crystal	space group	case	expt.	functional	remark	result
orthorhombic Ba1 Ni1 S3 Y1	Cmcm	-	-	r2SCAN	-	elastic constant (C11) 121 GPa; elastic constant (C12) 38.4 GPa; elastic constant (C13) 25.8 GPa; elastic constant (C22) 80.0 GPa; elastic constant (C23) 39.8 GPa; elastic constant (C33) 118 GPa
tetragonal O4 Si1 Zr1	I4<sub>1</sub>/amd	F<sub>O</sub>-La<sub>Zr</sub> pair	-	HSE06	F_O–La_Zr(-2) has rearranged away from the named sites; the host may rearrange around F_O–La_Zr(-2)	metastable transition level above valence band (-1/-2) 5.34 eV; metastable transition level below conduction band (-1/-2) 1.11 eV
tetragonal I2 In1 K1	P4/mmm	-	-	r2SCAN+rVV10 shifted to the HSE06 gap	-	calculated onset above band gap 0.09 eV; onset of direct absorption at 10 per μm 2.77 eV; direct absorption at 589 nm 1.5 per μm; efficiency of an ideal solar cell 0.5 μm thick by direct absorption 21.3 %
Ni7Pd5	C2/m	-	-	r2SCAN	-	log moment slope with log volume 0.57; hydrostatic bulk modulus 184 GPa
trigonal Cu3 Lu3 S5 Se1	P31m	-	-	DSH	-	calculated band gap 2.94 eV
orthorhombic Be1 Hg1 Zr1	Cmcm	-	-	r2SCAN	-	reflectance (450 nm) 68 %; reflectance (550 nm) 66 %; reflectance (633 nm) 62 %; reflectance (650 nm) 61 %
monoclinic Br3 H4 N1 Sn1	P2<sub>1</sub>	-	-	r2SCAN+rVV10	-	energy above hull 8 meV/atom; cohesive energy 3.12 eV/atom; density 3.66 g/cm³; formation energy with spin-orbit coupling -0.665 eV/atom
Cd4Al6PoO12	I-43m	-	-	r2SCAN	-	field gradient Vzz (Po) 0.00 ×10²¹ V/m²; field gradient Vzz (O) -4.29 ×10²¹ V/m²; field gradient's asymmetry (O) 0.37; quadrupole coupling size (O) 2.65 MHz; highest NQR line (O) 0.776 MHz
tetragonal Ba1 La2 Mn1 S5	I4/mcm	-	ordered moment 4.21 μB (for Mn, at 7 K, by neutron diffraction, on a powder)	PBEsol	not the ground state	largest spin moment on one atom 3.804 μB
monoclinic C1 Si3	C2/m	-	-	PET-MAD-S 1.6 (machine-learned potential)	-	lowest optical phonon at the zone centre (negative if imaginary) 101.7 cm⁻¹
AlSiTe	R-3m	holes	-	r2SCAN + spin-orbit coupling	The undoped crystal's own electrons and holes change the coefficient by 10 μV/K or more up to 10¹⁸ per cm³ at 900 K, and the second set's often at heavier doping and lower temperature too. Those values hang on the gap, and on giving electrons and holes the same relaxation time. r2SCAN usually makes a gap too narrow. HSE06 gives these bands a gap of 1.44 eV	highest power factor over relaxation time (300 K) 4.0 ×10¹⁰ W/(m K² s); highest power factor over relaxation time (600 K) 11 ×10¹⁰ W/(m K² s); highest power factor over relaxation time (900 K) 18 ×10¹⁰ W/(m K² s)
La2ZnTiO6	P21/c	electrons	-	HSE06 + spin-orbit coupling	-	highest power factor over relaxation time (300 K) 9.9 ×10¹⁰ W/(m K² s); highest power factor over relaxation time (600 K) 14 ×10¹⁰ W/(m K² s); highest power factor over relaxation time (900 K) 14 ×10¹⁰ W/(m K² s)
tetragonal N4 O3 Si3 Y2	P-42<sub>1</sub>m	-	-	r2SCAN+U, at the ground state's structure	-	estimated depth of Ce³⁺'s 5d level below the conduction band 0.49 eV
trigonal Mo1 S2 Se1 Te1 W1	P3m1	-	-	r2SCAN+rVV10	-	interband ε2 (3 eV) 14; interband ε2 (5 eV) 13
orthorhombic Ag2 Cd1 S2 Se2 Sn1	Fmm2	N<sub>S</sub>	-	r2SCAN+rVV10 with HSE06 band edges	-	unpaired electrons (charge 0) 1; unpaired electrons (charge -1) 0.00
orthorhombic Cu1 La2 Rh1	Amm2	-	-	r2SCAN	-	unscreened plasma energy of free electrons 4.19 eV; least unscreened plasma energy over polarisations 3.64 eV; lowest plasmon 10.40 eV; plasmonic quality −ε1/ε2 at 633 nm 0.16; sunlight absorbed by an opaque piece 42 %; daylight through a 10 nm film 26 %
orthorhombic Mg1 Se2 Zn1	Pmn2<sub>1</sub>	Se<sub>i</sub>, in the growth that favours it most	-	r2SCAN+rVV10 with HSE06 band edges	-	formation energy with Fermi level in mid gap 1.89 eV
orthorhombic Au2 In8 Pd3	Cmmm	-	-	r2SCAN	-	electrons per atom (filled shells, Pd 4d) 9.4; band centre from the Fermi level (filled shells, Pd 4d) -3.44 eV; electrons per atom (filled shells, Au 5d) 9.5; band centre from the Fermi level (filled shells, Au 5d) -5.45 eV; electrons per atom (filled shells, In 5s) 1.1; band centre from the Fermi level (filled shells, In 5s) -5.96 eV
YCuMnTe3	Cmcm	-	-	r2SCAN+rVV10 shifted to the HSE06 gap	-	refractive index at long wavelengths 3.16; electronic permittivity 9.99; refractive index at 589 nm 3.69; birefringence at long wavelengths 0.465; birefringence at 589 nm 0.808; onset of direct absorption at 1 per μm 0.84 eV
rhombohedral Cd1 F6 Pb1	R-3	-	-	DD-r2SCANH with spin-orbit coupling	-	calculated band gap 6.92 eV
hexagonal C1 Cd1 F1 K1 O3	P-6c2	-	-	r2SCAN	-	electrons per atom (filled shells, K 3p) 6.0; band centre from the valence band top (filled shells, K 3p) -11.38 eV; electrons per atom (filled shells, Cd 4d) 10; band centre from the valence band top (filled shells, Cd 4d) -6.10 eV; electrons per atom (filled shells, C 2p) 1.4; band centre from the valence band top (filled shells, C 2p) -5.62 eV
cubic Co1 Cu2 O4	Fd-3m	-	-	r2SCAN+U	-	volume 10.1 Å³ per atom
triclinic Ba2 Cl2 Ni1 O10 Te4	P-1	-	-	r2SCAN+U	-	nearest neighbours (Te–O) 1.85 Å; nearest neighbours (Ni–O) 2.05 Å; nearest neighbours (Ni–Cl) 2.48 Å; nearest neighbours (Ba–O) 2.70 Å
YRh3O6	Cmmm	-	-	r2SCAN	-	magnetic moment 0.00 μB per atom